grossite (CA2), H<sub>i</sub>, under the most favorable growth conditions for the defect
functional: r²SCAN with HSE06 band edges
ΔH<sub>f</sub> (E<sub>F</sub> = E<sub>VBM</sub> + E<sub>g</sub>/2): 1.31 eV

R-3m KErS2(10-14) on Cmcm SnSe(111)
functional: r²SCAN+rVV10
W<sub>sep</sub>: 0.50 J/m2
d<sub>min</sub> (film–substrate): 2.66 Å
potential step due to the interface dipole: -0.59 eV

tetragonal CInIrY<sub>2</sub> (P4/mmm, No. 123)
functional: r2SCAN
Drude plasma energy ħΩ_p: 5.10 eV
square root of the mean-square Fermi velocity: 6.72 ×10⁵ m/s
figure of merit ρ<sub>0λ</sub>: 13.3 ×10⁻¹⁶ Ω m²
lowest plasma frequency ω<sub>p</sub>: 4.61 eV
maximum plasma energy ħω_p: 5.95 eV
product of bulk resistivity and mean free path (ρ<sub>0λ</sub>) along the optimal axis: 10.1 ×10⁻¹⁶ Ω m²

orthorhombic B<sub>2</sub>Ru<sub>2</sub>Th (Fddd, No. 70)
functional: r2SCAN
total magnetic moment per atom: 0.0 μB/atom

rhombohedral GePd<sub>2</sub>Sr (R-3m, No. 166)
functional: r2SCAN
logarithmic moment ω<sub>log</sub> of the Eliashberg spectral function at the r2SCAN level: 9.7 meV
clean-limit London penetration depth (r2SCAN): 39 nm
r2SCAN superconducting coherence length in the clean limit: 720 nm
relative spread of the superconducting gap Δ<sub>k</sub> across the Fermi surface in r2SCAN: 53 %
λ⟨ω²⟩ (r2SCAN): 77 meV²

monoclinic AlGaInSb<sub>3</sub> (Cm, No. 8)
functional: vdW-DF-cx
remark: doubtful: the gap is so narrow that the bands may be inverted
orientationally averaged effective hole mass (harmonic average): 0.048 m0

Cu3AsS4 (Pmn21)
functional: r2SCAN
volume per atom: 18 Å^3/atom
experimental value: volume 18.46 Å³/atom (diffraction)

tetragonal GaNiRhV (I-4m2, No. 119)
functional: r2SCAN
real relative permittivity (n² − k²) at 633 nm: 14
imaginary part of the dielectric constant at a wavelength of 633 nm: 29

diamond-cubic carbon, interstitial Be (Be<sub>i</sub>) diffusion, 2+ charge state
functional: RPA+ on r²SCAN's orbitals
3D migration barrier: 1.40 eV

monoclinic vanadium(III) fluoride (P2<sub>1</sub>/c, No. 14)
functional: r²SCAN+U
total magnetic moment per atom: 0.5 μB/atom

BaCu2Al (P63/mmc)
functional: r2SCAN
minimum Cu–Al interatomic distance: 2.50 Å
minimum Ba–Cu interatomic distance: 3.18 Å

Ti<sub>2</sub>C(100) on top of Sb<sub>2</sub>Se<sub>3</sub>(100)
functional: r²SCAN+rVV10
remark: this method failed a lab check: work of separation
W<sub>sep</sub>: 2.10 J/m2